First-principles data

Compound  Space group  System  Method  Remark  Result  experimental value
Ti2TaIr(110)  P4/mmm, no. 123  6.5 Å thick layer  r²SCAN  -  electron work function 4.48 eV  -
Ga0.9Al0.1O1.09N0.27/GaN heterojunction  -  -  r2SCAN with hybrid band edges  a learned potential made the glass  valence-band edge of GaN above that of Ga0.9Al0.1O1.09N0.27 0.616 eV  -
Ni5Pt2Cu2  C2/m  -  r2SCAN with spin–orbit coupling  -  orbital magnetic moment of platinum with spins along [−0.22 0 1] 0.085 μ_B; orbital magnetic moment of platinum with spins along [0.82 0 1] 0.094 μ_B; orbital magnetic moment of copper with spins along [0.82 0 1] -0.004 μ_B  -
GaSi3C3N  Pm, no. 6  -  r²SCAN  -  static dielectric constant 10.2  -
C7H16AgN3O4  P-1, no. 2  -  r2SCAN+rVV10 shifted to the HSE06 gap  -  refractive index n at 24° from [010] (λ = 589 nm) 1.64; n (λ = 589 nm, E at 40° to a) 1.72; index of refraction at 589 nm for light polarized 48° from the c-axis 1.74  -
Ag8Te  I4/mmm, no. 139  -  r²SCAN  -  ε2 at 0.5 eV excluding the intraband (Drude) term 57; ε2 at 0.75 eV excluding the intraband (Drude) term 41; ε2 at 1 eV excluding the intraband (Drude) term 44; ε2 at 1.25 eV excluding the intraband (Drude) term 37; ε2 at 1.5 eV excluding the intraband (Drude) term 27; ε2 at 2 eV excluding the intraband (Drude) term 14  -
Na3WO4Cl  P4/nmm  -  MS2  -  unit-cell parameter a 7.467 Å; lattice parameter c 5.307 Å  a = 7.518, c = 5.36 Å (293 K, diffraction)
AlGaS2Se  Cmc21  -  HSE06+D3  -  calculated E_gap 3.27 eV  -
Al2VO4  Pmma  -  r2SCAN+U  -  ρ_calc 4.07 g/cm3; energy relative to competing phases 13 meV/atom  -
SnSe (100) (Pnma) on top of cubic ZrO2 (111)  -  -  r2SCAN+rVV10  -  work of separation 0.43 J/m2; smallest cross-interface atomic separation 2.82 Å; interface dipole -0.16 eV  -
CaFeO2  R-3m, no. 166  -  r2SCAN+U  -  formation energy from the elements -2.34 eV atom⁻¹  -
Hf2NbVN2  Pm, no. 6  -  PBEsol+DMFT  -  long-time d-shell moment in the paramagnet (maximum over sites) 0.207 μ_B; largest instantaneous d-electron local moment 1.841 μ_B; quasiparticle mass enhancement 1.169  -
Rb4La3SbS8  R-3m  -  r2SCAN+rVV10 shifted to the HSE06 gap  -  refractive index in the long-wavelength limit 2.32; high-frequency dielectric constant 5.40; refractive index at a wavelength of 589 nm 2.51; Δn (long-wavelength limit) 0.177; refractive-index anisotropy at 589 nm 0.253; V-number 8.3  -
γ-Ag2WO4  Fd-3m, no. 227  -  r2SCAN+rVV10, corrected for spin-orbit coupling  -  formation energy from the elements -1.39 eV atom⁻¹  Ag2WO4 (phase not stated): formation enthalpy = -1.37 eV/atom (298 K)
Ba2Pt4AgBi3  P-4m2, no. 115  -  r2SCAN+rVV10  -  average atomic basin volume of barium from Bader analysis 26.0 Å^3; average atomic basin volume of platinum from Bader analysis 26.1 Å^3; average atomic basin volume of silver from Bader analysis 20.3 Å^3; average atomic basin volume of bismuth from Bader analysis 24.6 Å^3  -
Y5Ge  C2/m, no. 12  -  GGA-PBEsol  -  cell volume per atom 29.2 A^3/atom  -